Task: estimate the mBEEF result for scandium ruthenium carbide (ScRuC₂) [P4/nmm, no. 129].
Answer: theoretical energy band gap 0.00 eV

Q: What does r2SCAN+U+rVV10 give for C3H7CoNO7 [P212121]?
A: The average volume per atom is 9.9 A^3/atom.
Experiment gives it a volume of 10.21 Å³/atom (293 K, diffraction).

Q: What does HSE06 with spin–orbit coupling give for holes in lead zirconium oxide (PbZrO₄) [I4₁/a, no. 88]?
A: The S (900 K, doping 1e+18 cm⁻³) is 841 uV/K, the S (900 K, doping 1e+19 cm⁻³) is 643 uV/K, the S (900 K, doping 1e+20 cm⁻³) is 446 uV/K and the S (900 K, doping 1e+21 cm⁻³) is 261 uV/K.

Task: estimate the rSCAN result for Nb₂MoRu intermetallic [Fm-3m, no. 225].
Answer: average volume per atom 16.2 A^3/atom

Task: estimate the DFT (PBEsol) result for Zn₂CoSn intermetallic [P6₃/mmc, no. 194].
Answer: N(E) within ~0.2 eV of EF 0.356 states/eV per atom, G_VRH 36.00 GPa, Young's modulus (Voigt–Reuss–Hill average) 97.71 GPa, second-order elastic constant C11 187.4 GPa, second-order elastic constant C12 147.3 GPa and second-order elastic constant C13 46.87 GPa

Task: estimate the r2SCAN meta-GGA result for NiAs-type CrTe [P63/mmc].
Answer: plasma energy 3.09 eV, vF,rms 4.44 ×10⁵ m/s, electrical resistivity times electron MFP 25.5 ×10⁻¹⁶ Ω m², minimum unscreened plasma frequency 2.60 eV, maximum plasma energy ħω_p 3.88 eV and ρ × λ (best axis) 16.3 ×10⁻¹⁶ Ω m²

Q: What does r2SCAN with spin–orbit coupling give for Sc₄CoNi₂Zn intermetallic [R-3m, no. 166]?
A: The m_orb(Co) for M ∥ c is 0.042 μB, the m_orb(Ni) for M ∥ c is 0.030 μB, the m_orb(Co) for M ∥ a is 0.043 μB and the m_orb(Ni) for M ∥ a is 0.030 μB.

Q: What does r2SCAN meta-GGA give for Hf₂ON₂ [P1, no. 1]?
A: The ΔE_hull is 6 meV/atom, the cohesive energy per atom is 7.49 eV atom⁻¹, the calculated density is 10.49 g/cm^3 and the spin-orbit-corrected formation energy per atom is -2.460 eV atom⁻¹.